Computed values

We ran DFT-r2SCAN on AgZnPO₄ in P2₁/c, no. 14 (temp. 300 K) and found that its frequency at 50% cumulative lattice thermal conductivity is 34 cm^-1 and its frequency at 90% cumulative lattice thermal conductivity is 147 cm^-1.

We ran DFT-r2SCAN on Y₂CBi in P6₃/mmc, no. 194 and found that its perceptual lightness L* is 77, its CIELAB a* is -1, its yellowness (b*) is 4 and its C* is 4.

We ran DFT-HSE06 on the BiCo₂BP₂O₁₀(010) surface in P2₁/m, no. 11 (terminated by a half layer of O, with a half layer of O, P, Co, O, O, BiBO₂, O, O, Co, P and 2 O beneath, from the bulk band edges) and found that its surface ionisation energy is 9.62 eV.

We ran DFT-r2SCAN on Ba₂Au₆InAl in C2/m, no. 12 and found that its calculated band gap with SOC is 0.00 eV.

When BeAg₂SiS₄ in I4̄2m, no. 121 is calculated with DD-r2SCANH, the calculated band gap is 3.16 eV.

When Tb vacancy in Tb3ONSe2 in C2/m (site 4i at 0.19 0 0.68) is calculated with r2SCAN with HSE06 band edges, the emission linewidth at 300 K for electron capture by the -2 charge state is 0.47 eV.

We ran DFT-r2SCAN on Ni₄Pd₃ in I4/mmm, no. 139 and found that its average volume per atom is 12.5 Å3/atom.

When the cubic AgSbF₆(110)/cubic InSb(110) interface is calculated with r2SCAN+rVV10 with HSE06 band edges, the valence band step from the substrate to the film is -2.75 eV and the conduction band step from the substrate to the film is 0.497 eV.

When CaZr2Ir2 in I4/mmm is calculated with DFT-r2SCAN, the ⟨ε_2^inter⟩ (800–2500 nm) is 19.

We ran DFT-r2SCAN on Sc7Rh2S2 in Imm2 and found that its formation enthalpy is -1.16 eV/atom.

We ran DFT-PBEsol on MgHg5S6 in C222 (remark: doubtful: the gap is so narrow that the bands may be crossed or inverted) and found that its calculated band gap is 0.04 eV.

When AuGePSe in R3m, no. 160 is calculated with DFT-HSE06, the density of states within about 0.2 eV of the Fermi energy is 0.070 states/eV per atom.

When KEuAsO₄ in P2₁/m, no. 11 is calculated with DFT-r2SCAN, the on-site magnetic moment m_Eu is 6.73 μ_B.

As measured, CsAs3O8 (C2/c) has a volume of 14.53 Å³/atom (293 K, diffraction). When CsAs₃O₈ in C2/c, no. 15 is calculated with DFT-HSE06, the average volume per atom is 14.8 Å3/atom.

When Cs₃F₂Br in P3̄m1, no. 164 is calculated with DFT-r2SCAN, the directional harmonic mean hole mass ⟨1/m_h*⟩⁻¹ is 2.563 m₀.

We ran DD-RSH-CAM on the N_Se defect in CuInZrSe₃ in Cmcm, no. 63 (frac. coords [0, 0.37, 0.05], Wyckoff symbol 8f) and found that its trap level E_t − E_v (0/-1) is 0.00 eV and its trap depth E_c − E_t (0/-1) is 0.70 eV.